At the r²SCAN with HSE06 band edges level, a Ti_Ca center in Ca2 O4 Ti1 (Pnma, No. 62) (site 4a at 0 0 0) (remark: further charges may be stable) shows a ZPL (h⁺ capture at q = +1) of 3.02 eV, a lattice reorganization energy λ (h⁺ capture, initial q = +1) of 0.97 eV, a mean phonon energy ħω for hole capture at q = +1 of 72 meV, a HR factor S, lower limit (h⁺ capture, charge state +1) of 13.6, a classical energy barrier for hole capture by multiphonon emission at charge +1 of 1.08 eV and a peak photon energy emitted if hole capture by the +1 charge state is radiative of 2.05 eV.
According to r²SCAN+rVV10, Mg2Pb2As3P (C2) has a ρ_calc of 5.30 g/cm³, an E_compound − E_competing phases of 169 meV atom⁻¹ and a crystal binding energy relative to isolated atoms of 3.05 eV/atom.
At the r²SCAN+rVV10 level, Bi1 F1 O6 P2 (C2221, No. 20) shows a formation energy from the elements of -2.15 eV/atom.
In the lab, ZrFe2 (Fd-3m) shows a shear modulus of 75.6 GPa (longitudinal and transverse sound velocities), a Young's modulus of 186 GPa (polycrystal, sound velocities) and a Poisson's ratio of 0.26 (polycrystal, derived from the sound-velocity E and G of Okada et al.). At the rev-vdW-DF2 level, C15 ZrFe2 shows a G (polycrystalline average) of 68.2 GPa, a polycrystalline Young's modulus E of 180 GPa, an isotropic Poisson ratio ν of 0.316, an elastic tensor component C11 of 233 GPa, an elastic tensor component C12 of 128 GPa and an elastic tensor component C13 of 128 GPa.
According to r2SCAN, Ir1 La3 Zn3 (C2/m, No. 12) has a L* value of 79, a CIELAB a* of 1, a CIE 1976 b* coordinate of 3 and a CIELAB chroma C* of 3.
According to MACE-MPA-0 (machine-learned potential), Au1 Mg1 Y2 (P4/mmm, No. 123) has a formation energy from the elements of -0.48 eV/atom.
According to HSE06, a v_Ge center in rutile germania (remark: v_Ge(-4) may not be converged; v_Ge can rearrange into a lower defect; shallow levels aren't counted) has a lowest stable charge state of -4 e.
According to r2SCAN, AgBiOSe (P4/nmm) has a high-frequency dielectric constant of 11.2, an optical index n of 3.35, a Δn of 0.193, a sub-bandgap reflectance of 0.291, an α_e of 14.1 Å³ per formula unit and a maximum polar LO phonon wavenumber of 484 1/cm.
According to r2SCAN, Ga2 Ir1 La5 (Pbam, No. 55) has a real part of the dielectric function at 633 nm of -4.0 and an imaginary part of the dielectric function at 633 nm of 20.
At the r2SCAN level, RhCu2Zn (I-4m2) shows a spectral width of the indefinite-permittivity range of 0.00 eV and an average interband ε₂ between 800 and 2500 nm of 23.
According to r2SCAN, Sc2AgGa2 (C2/m) has an absorption cross section per particle volume (C_abs/V) for a small sphere immersed in water, 400 to 700 nm of 21 μm²/μm³ and an absorption cross section per particle volume (C_abs/V) for a small sphere immersed in water, 700 to 1350 nm of 6.3 μm²/μm³.
At the PBEsol level, CsTl2NbSe4 (I-42m) shows a Debye temperature from elastic wave velocities of 104.2 K.